Computed values

compound	space group	case	lab value	method	incompressibility [GPa]
Mn2ZnC	P4/nmm	-	-	DFT-r2SCAN	132
Pd2Cu	I4/mmm	-	-	DFT-r2SCAN	178
CdZnSeS	Pna21	-	-	r²SCAN+rVV10	65
Mg2Rh3Sb	P-3m1	-	-	DFT-r2SCAN	155
TbVO4	I41/amd	-	bulk modulus 122 GPa (zircon, powder, 300 K, high-pressure synchrotron XRD)	HSE06+D3	149
Ba2AlBiO6	Fm-3m	-	-	MACE-MPA-0+D3(BJ) (machine-learned potential)	130
ZrTiZnGa	I-4m2	-	-	DFT-HSE06	114
Y4PSe2S	P2/m	-	-	MACE-MPA-0 (machine-learned potential)	76
Bi2FeO(SeO3)2Cl3	P21/m	-	-	r²SCAN+U+rVV10	48
TeSe5	C2	-	-	r²SCAN+rVV10	22
NaCrSi2O6	C2/c	-	bulk modulus 134 GPa (with a fitted pressure derivative of 2.0, by high-pressure x-ray diffraction, on a single crystal)	r²SCAN+rVV10	135
LaFeIn5	P4/mmm	-	-	DFT-r2SCAN	60
Be3HgS4	P-43m	fixed Be3HgSe4 cell	-	DFT-PBEsol	41
MgMo2O4	Fd-3m	-	-	r²SCAN+U+rVV10	161
LaY5IrSe2	Amm2	-	-	MACE-MPA-0 (machine-learned potential)	61
BaRh4P2	P42/mnm	-	-	DFT-r2SCAN	155
rubidium calcium fluoride (RbCaF3)	Pm-3m	-	bulk modulus 50.33 GPa (cubic perovskite, 298 K, adiabatic, from single-crystal elastic constants, ultrasonic pulse)	r²SCAN+D3	57
MgHfIr2	Fm-3m	-	-	DFT-r2SCAN	203
Y5Ru3	P63/mcm	-	-	DFT-r2SCAN	82
LaMg2NbN4	Pnma	-	-	DFT-r2SCAN	101
CsSnGaF6	P1	-	-	PET-MAD-S 1.6+D3(BJ) (machine-learned potential)	24
FeRh15O24	Pc	-	-	r²SCAN+U	259
Pd6Cu2AuZn3	Cmmm	-	-	DFT-r2SCAN	164
La5Sn3S	P63/mcm	-	-	DFT-r2SCAN	57